Tables give the first ionisation energy of Zn as 9.39 eV.

The measured first ionisation energy of Y is 6.22 eV.

The first ionisation energy of the Rn atom is 10.75 eV.

Fe has a first ionisation energy of 7.90 eV.

What is the first ionisation energy of Bk? It is 6.20 eV.

For Pu, the first ionisation energy is 6.03 eV.